Simulation summary

According to DD-RSH-CAM, tetragonal zircon bismuth vanadate [I41/amd, tetragonal] has a computed band gap of 4.73 eV. According to r²SCAN, HfTaN3 [Ibca, orthorhombic] has a bulk modulus of 265 GPa. At the GGA-PBEsol level, Pb4SnS5 [C2/m, monoclinic] shows a lowest optical phonon at the zone centre (negative if imaginary) of 44.37 cm⁻¹. According to r²SCAN, Y2NiAl8 [P4/mmm, tetragonal] has a resistivity times mean free path along worst axis of 35.9 ×10⁻¹⁶ Ω m². According to r²SCAN, ordered RuAl0.75In2.25 [P1, triclinic] (+2.4% equibiaxial strain in (001)) has a computed smallest direct gap of 0.701 eV. According to r2SCAN+U+rVV10, K3Fe2Cl9 [P-3m1, trigonal] has a largest spin moment within a sphere of 3.96 μB. According to r2SCAN+rVV10, Bi2Se3 (0001) [R-3m] covered by Sc5Ge3 (0001) [P63/mcm] (remark: this method failed a lab check: work of separation) has a work of separation of 2.39 J/m². According to r²SCAN, YScRuIr [F-43m, cubic] has a plasma frequency of 6.31 eV, a rms Fermi velocity of 7.99 ×10⁵ m/s and a resistivity times mean free path of 10.2 ×10⁻¹⁶ Ω m². At the r2SCAN+rVV10 level, BiGaO3 (100) [Pcca] covered by WSi2 (001) [I4/mmm] (remark: this method failed a lab check: work of separation) shows a work of separation of 2.38 J/m². According to r²SCAN, TaFeRuAl [F-43m, cubic] has a cohesive energy with spin-orbit coupling of 5.99 eV/atom. According to r2SCAN+rVV10 with HSE06 band edges, interstitial H in antifluorite K2PtCl6 [Fm-3m] (in the growth that favours it most) has a formation energy with Fermi level at valence band top (charge +1) of -0.50 eV, a formation energy with Fermi level at valence band top (charge 0) of 1.49 eV and a formation energy with Fermi level at valence band top (charge -1) of 3.90 eV. According to r²SCAN, BaAg2In6 [P4/mmm, tetragonal] has a reflectance (450 nm) of 77 %, a reflectance (550 nm) of 75 %, a reflectance (633 nm) of 75 % and a reflectance (650 nm) of 75 %. According to r2SCAN+rVV10, the (001) surface of InGa2AlO6 [C2/c, monoclinic] (film 10.4 angstroms in thickness) has a surface electron affinity of 4.80 eV. At the r²SCAN level, Li6FeN4 [P42/nmc, tetragonal] shows a shear modulus of 76.9 GPa, a Young's modulus of 180 GPa, a Poisson ratio of 0.17, a density of 2.57 g/cm³, a hydrostatic bulk modulus of 90.4 GPa and a universal anisotropy index of 0.02. At the CCSD(T) embedded in RPA+ level, V migration by the interstitial mechanism in Si (diamond-cubic, charge 0, unpaired electrons: 1) (remark: If the spin changes on the way, to 5 unpaired electrons, the barrier in r2SCAN could be as low as 1.18 eV; In HSE06 the form with 5 unpaired electrons is 0.09 eV lower, and its own barrier is 1.00 eV; If the spin changes on the way, to 3 unpaired electrons, the barrier in r2SCAN could be as low as 1.38 eV; If the spin changes on the way, to 3 unpaired electrons, the barrier in HSE06 could be as low as 1.12 eV; The program warned of embedding_open_shell_cut and embedding_orbital_count_uncertain) shows a migration barrier (in all three dimensions) of 1.90 eV. At the r²SCAN level, Ca8SnGe2 [C2/m] shows a net spin moment (with spin-orbit coupling) of 1.33 μB per formula unit. According to GGA-PBEsol, BaGeO3 (barium germanate) [R-3, rhombohedral] (+1% equibiaxial strain in (11-20), other strain components zero) has a lowest optical phonon at the zone centre (negative if imaginary) of 87.14 cm⁻¹, a mean electronic relative permittivity of 4.218 and a long-wavelength refractive index (mean over directions) of 2.054. Experimentally, unstrained BaGeO3 (hexagonal) has a refractive index of 1.726 (at 589 nm, greatest principal value). At the r2SCAN+rVV10 level, Rb4VSe4 [P42/nmc] shows a hole mass (in the ab plane) of 9.2 m_e and a hole mass (along c) of 13 m_e. According to HSE, In4AlAs5 [I-4m2] has a net moment of 0.00 μB/atom. At the r²SCAN level, AgSbTe [Pnma] shows a volume of 33.3 Å³/atom. According to HSE, NiPtBi3 [P21/m, monoclinic] (P = 2 GPa) has a computed band gap of 0.00 eV. At the HISS level, Al2W5 [R-3m, rhombohedral] shows a volume of 15.5 Å³/atom. At the r²SCAN level, Tc7C [P21, monoclinic] shows a volume of 13.2 Å³/atom. According to r²SCAN, the (11-20) surface of Ag4Cu3Al [R3m, rhombohedral] (film 5.6 angstroms in thickness) has a mean distance to the nearest neighbour of 2.543 Å, a distance between the film's outermost nuclei of 4.374 Å and a shortest distance between two atoms of 2.411 Å. According to r²SCAN, Ba4TiRu3O12 [R-3m] has a bulk over shear modulus of 2.30, a longitudinal sound speed of 5.60 km/s, a transverse sound speed of 2.94 km/s, a mean sound speed of 3.28 km/s, a Debye temperature of 411 K and a minimum lattice thermal conductivity of 1.1 W/(m K). According to r²SCAN, N substituting for C in Ti2RhC [R-3m] (1 in 7) has a lattice constant a of 2.983 Å, a lattice constant c of 19.64 Å, a mean distance from the doped site to its 6 nearest neighbours of 2.097 Å and a change in volume per atom of -0.487 %. According to HSE, BeSi4O9 [Cccm, orthorhombic] has a volume of 11.7 Å³/atom. At the vdW-DF-C09 level, Mn4NiAl5 [P4/mmm, tetragonal] shows a net moment of 0.86 μB/atom. In experiments on Ni0.2Mn0.8Al (alloy, Pm-3m), the saturation moment per atom is 0.62 μB (4 K, vibrating sample magnetometry). According to r2SCAN+rVV10 shifted to the HSE06 gap, Cd2GeSe4 [I-42m, tetragonal] has a refractive index at 589 nm (across c) of 2.77 and a refractive index at 589 nm (along c) of 2.69. At the r2SCAN+rVV10 level, Cs2SnI2Cl4 [I4/mmm, tetragonal] shows a hole mass (in the ab plane) of 2.1 m_e and a hole mass (along c) of 0.92 m_e. According to r²SCAN, AcCmV2O8 [I-4m2] has a nearest neighbours (V–O) of 1.71 Å, a nearest neighbours (Cm–O) of 2.45 Å and a nearest neighbours (Ac–O) of 2.50 Å. At the r²SCAN level, SnP2O7 [P-1] (at 300 K) shows a lattice thermal conductivity (a) of 4.2 W/(m K), a lattice thermal conductivity (b) of 3.7 W/(m K) and a lattice thermal conductivity (c) of 3.2 W/(m K).